Compound & Space group & System & Method & Remark & Result & experimental value \\
\hline
Ba2Mg4Ga3Al & P-4m2 & - & r2SCAN & - & formation energy relative to the convex hull 79 meV/atom; cohesive energy E$_c$ 2.57 eV atom⁻¹; density of states at the Fermi level 0.56 per eV per atom; unenhanced Sommerfeld coefficient γ 13.2 mJ/(mol K²); theoretical density 3.83 g/cm3 & - \\
YNi$_4$B & P6/mmm & - & PBEsol+DMFT at 600 K with a fixed double counting & - & magnetic-ion contribution to the states at the poorer edge of the DMFT gap (0 if there is no gap or a wide band sets it) 0.00 %; electronic heat capacity coefficient by DMFT 6.24 mJ/(mol K²) & Sommerfeld coefficient = 14.1 mJ/(mol K²) (at a low temperature, from the heat capacity) \\
LiMnF4·H2O & Pnma & - & r²SCAN+U & - & vibrational entropy S$_{vib}$ at T = 50 K 9.9 J/(mol K); vibrational entropy S$_{vib}$ at T = 100 K 41.4 J/(mol K); vibrational entropy S$_{vib}$ at T = 200 K 112.5 J/(mol K); vibrational entropy S$_{vib}$ at T = 298 K 171.0 J/(mol K); vibrational entropy S$_{vib}$ at T = 600 K 295.2 J/(mol K); vibrational entropy S$_{vib}$ at T = 1000 K 396.0 J/(mol K) & - \\
RhPd$_{12}$Cu$_3$ & P4/mmm & - & r2SCAN & - & formation energy relative to the convex hull 21 meV/atom; cohesive energy E$_c$ 4.17 eV atom⁻¹; density of states at the Fermi level 1.04 per eV per atom; unenhanced Sommerfeld coefficient γ 39.2 mJ/(mol K²); theoretical density 11.4 g/cm3 & - \\
Hf$_2$Ir$_2$CoNiAl$_2$ & P$\bar{4}$m2 & +2% [100] uniaxial strain & PBEsol+DMFT & - & Sommerfeld coefficient γ 22.744 mJ/(mol K²) & - \\
BaCu$_2$SnS$_4$ & P3$_1$21 & - & r2SCAN & - & vibrational entropy S$_{vib}$ at T = 50 K 37.6 J/(mol K); vibrational entropy S$_{vib}$ at T = 100 K 103.2 J/(mol K); vibrational entropy S$_{vib}$ at T = 200 K 207.2 J/(mol K); vibrational entropy S$_{vib}$ at T = 298 K 278.4 J/(mol K); vibrational entropy S$_{vib}$ at T = 600 K 412.0 J/(mol K); vibrational entropy S$_{vib}$ at T = 1000 K 512.8 J/(mol K) & - \\
CuNiPt$_6$ & I4/mmm & - & PBEsol+DMFT & - & Sommerfeld coefficient γ 39.192 mJ/(mol K²) & - \\
W$_4$Mn$_3$ & P6/mmm & - & r2SCAN & - & formation energy relative to the convex hull 141 meV/atom; cohesive energy E$_c$ 5.80 eV atom⁻¹; density of states at the Fermi level 0.59 per eV per atom; unenhanced Sommerfeld coefficient γ 9.66 mJ/(mol K²); theoretical density 14.99 g/cm3; energy of formation including the spin-orbit interaction 0.148 eV atom⁻¹ & - \\
amorphous SiO$_x$N$_y$ (O:N = 33:67) & - & - & r²SCAN+rVV10 & a learned potential made the glass & phonon entropy S$_{ph}$ (T = 300 K) 1.30 k_B per atom; zero-point energy (ZPE) 110 meV/atom & - \\
LiMnPO$_4$ & Cmcm & - & r²SCAN+U & - & molar heat capacity at constant volume at 50 K 13.3 J/(mol K); molar heat capacity at constant volume at 100 K 46.2 J/(mol K); molar heat capacity at constant volume at 200 K 93.1 J/(mol K); molar heat capacity at constant volume at 298 K 119.7 J/(mol K); molar heat capacity at constant volume at 600 K 154.0 J/(mol K); molar heat capacity at constant volume at 1000 K 165.9 J/(mol K) & - \\
Zr$_4$IrGa & P4/mcc & - & r2SCAN & - & formation energy relative to the convex hull 42 meV/atom; cohesive energy E$_c$ 6.06 eV atom⁻¹; density of states at the Fermi level 1.09 per eV per atom; unenhanced Sommerfeld coefficient γ 15.42 mJ/(mol K²); theoretical density 8.46 g/cm3; energy of formation including the spin-orbit interaction -0.612 eV atom⁻¹ & - \\
Eu2Mg17 & P63/mmc & - & r2SCAN & - & formation energy relative to the convex hull 0.0 meV/atom; cohesive energy E$_c$ 1.82 eV atom⁻¹; density of states at the Fermi level 0.46 per eV per atom; unenhanced Sommerfeld coefficient γ 20.7 mJ/(mol K²); theoretical density 2.49 g/cm3 & - \\
AuVS$_2$ & R$\bar{3}$m & - & PBEsol+DMFT & - & Sommerfeld coefficient γ 7.576 mJ/(mol K²) & - \\
CoPtGa$_2$O$_6$ & Pnnm & - & PET-OMat, harmonic, on a structure that the potential relaxed and DFT didn't & - & MLIP ratio of the top to the bottom of the first phonon gap (1 if gapless) 1; zero-point energy from a machine-learned potential 66.8 meV/atom; harmonic lattice entropy at 298 K from ML force field phonons 187 J/(mol K) & - \\
Au$_3$In$_2$:Pd,Sb (6 Pd_Au per 12 Au sites, 2 Sb_In per 8 In sites) & - & - & r2SCAN & - & reaction volume change ΔV/V$_0$ (elements → compound) -3.74 %; ΔH$_f$ -0.354 eV/atom; ΔE vs. competing phases 0.020 eV/atom & - \\
BaMgAs2 & I4/mmm & - & r²SCAN+rVV10 & - & formation energy relative to the convex hull 90 meV/atom; cohesive energy E$_c$ 3.54 eV atom⁻¹; density of states at the Fermi level 0.20 per eV per atom; unenhanced Sommerfeld coefficient γ 1.92 mJ/(mol K²); theoretical density 4.86 g/cm3 & - \\